PET-OMAD-S (machine-learned potential) gives CuRuMo2 [P4mm, no. 99] a shear modulus (Hill average) of 52.75 GPa, a Young's modulus (Hill average) of 148.0 GPa, an elastic constant C11 of 285.7 GPa, an elastic constant C12 of 250.6 GPa, an elastic constant C13 of 209.1 GPa and an elastic constant C33 of 378.4 GPa. In experiments on InLa3N (Pm-3m), the density is 6.821 g/cm³ (cubic, calculated from X-ray lattice parameter). r2SCAN+rVV10 predicts that inverse perovskite InLa3N has a density of 6.76 g/cm³, an energy above competing phases of -75 meV/atom, a cohesive energy of 5.09 eV/atom and a states at Fermi level of 0.44 per eV per atom. PET-OMat-S (machine-learned potential) predicts that cubic strontium tin oxide (remark: without LO-TO splitting) has a highest zone-center phonon frequency of 654 cm-1. r2SCAN+rVV10 gives Fe3GeTe2 [P63/mmc] a volume of 19.4 Å³/atom. DFT (PBEsol) predicts that CdZnSSe [P3m1] has a volume of 23.5 Å³/atom. r2SCAN meta-GGA predicts that PaBO4 [I41/amd, no. 141] has a shear modulus of 83 GPa and a Young's modulus of 221 GPa. r2SCAN+rVV10 gives Hg2MoP2S2 [P3m1, no. 156] a density of 7.03 g/cm³, an energy above competing phases of 32 meV/atom, a cohesive energy of 3.36 eV/atom and a states at Fermi level of 0.11 per eV per atom. PBEsol+DMFT at 1200 K, paramagnetic gives cobalt silicofluoride (CoSiF6) [R-3, no. 148] (double counting: following, kelvin: 1200) a paramagnet's largest lasting local moment along one axis by DMFT of 2.9 μB and a largest instantaneous local moment along one axis by DMFT of 2.96 μB. rSCAN gives YGaN2 [P-4m2] a hole mass (harmonic mean over directions) of 1.414 m_e. a calculation of effective masses (r2SCAN on HSE06+D3's structure, without spin-orbit coupling) predicts that Cu3Ge4Te2I7 [P3m1, no. 156] (remark: or more) has an electron mass in the heaviest direction of 50 mₑ and a hole mass in the heaviest direction of 50 mₑ. Measurements on unstrained CaSi2 (P-3m1) find a volume of 22.25 Å³/atom (diffraction). PET-OMat-S (machine-learned potential) predicts that 3R-CaSi2 [R-3m] (+1.2% uniaxial strain along [1-100]) has a volume of 22.8 Å³/atom. r2SCAN+rVV10 gives aluminium thiophosphate (AlPS4) [I222, no. 23] a density-of-states mass of the electrons of 1.229 mₑ, an electron mass in the lightest direction of 0.678 mₑ, an electron mass in the heaviest direction of 2.704 mₑ, a least vertical distance from the electrons' band to the next, near its edge of 1.44 eV, a density-of-states mass of the holes of 3.087 mₑ and a hole mass in the lightest direction of 1.479 mₑ. r2SCAN meta-GGA gives Mg3B2N4 [P42/mcm, no. 132] a density of 1.88 g/cm³ and a cohesive energy of 5.06 eV/atom. DFT (PBE) gives KCaBi [P4/nmm] a calculated band gap of 0.85 eV. r2SCAN+U predicts that SnMnO4 [P21/c, no. 14] has a density of 6.17 g/cm³ and an energy above competing phases of 42 meV/atom. Experiment gives CuCoO2 (R-3m) a volume of 10.05 Å³/atom (diffraction). r2SCAN+U predicts that delafossite CuCoO2 [R-3m] has a volume of 9.8 Å³/atom. DFT (PBE) predicts that EuMoN2 [P63/mmc] has a calculated band gap of 0.00 eV. r2SCAN meta-GGA gives InGa2P3 [P3m1, no. 156] a formation energy of -0.44 eV/atom. r2SCAN meta-GGA predicts that Nb3Ga3Si2O13 [P-62m, no. 189] has a density of 4.53 g/cm³, an energy above competing phases of 146 meV/atom and a cohesive energy of 5.94 eV/atom. PBE against the same structure gives MDH (Mg(OH)2) [Fdd2, no. 43] (compare: structure) an energy in PBE above the lower structure in its try's report of 46 meV per atom. r2SCAN meta-GGA gives ScCo3 [Pm-3m] a largest atomic moment of 1.52 μB, a magnetisation of 0.86 T, a size of the spin polarisation at Fermi level of 86 % and a lead of parallel spins over the best other order of 124 meV per magnetic atom. DFT (PBE) gives GaInPt [F-43m, no. 216] a net magnetic moment of 0.00 μB/atom. DFT (PBEsol) gives AlKSi [F-43m, no. 216] (remark: doubtful) a mean lattice thermal conductivity at 300 K of 3.797 W/(m K) and a mean lattice thermal conductivity at 300 K with a single isotope of each element of 3.806 W/(m K). DFT (PBEsol) predicts that WSrBa2O6 [R-3, no. 148] (remark: doubtful) has a hole mass (harmonic mean over directions) of 2.713 m_e. DFT (PBE) gives FeCo(10-10) surface [R-3m, no. 166] (4.3 Å film) a work function of 4.20 eV. HSE06 hybrid DFT predicts that Bi4Pt3Th3 [R3m, no. 160] has a calculated least direct gap of 0.76 eV. r2SCAN meta-GGA predicts that CsBrF [Pmma] has a calculated least direct gap of 2.81 eV. DFT (PBE) predicts that L12 InSc3 has a density of states within about 0.2 eV of the Fermi level of 1.869 states/eV per atom, a mean Fermi velocity of 1.692 10⁵ m/s, a shear modulus (Hill average) of 33.10 GPa, a Young's modulus (Hill average) of 84.15 GPa, an elastic constant C11 of 93.88 GPa and an elastic constant C12 of 45.03 GPa. r2SCAN meta-GGA predicts that Nb6InTe [Pm-3] has a volume of 18.5 Å³/atom. r2SCAN meta-GGA gives Al2Ir2OsLa [Cmmm, no. 65] a calculated band gap of 0.00 eV. EAM (force field) gives Al3CuAg [P3m1, no. 156] a lowest optical phonon at the zone centre (negative if imaginary) of 83.91 cm⁻¹. G0W0@r2SCAN gives quartz-type boron orthophosphate a least direct gap by G0W0 from r2SCAN of 11.19 eV and an excess of the least direct gap over the band gap by G0W0 from r2SCAN of 0.14 eV.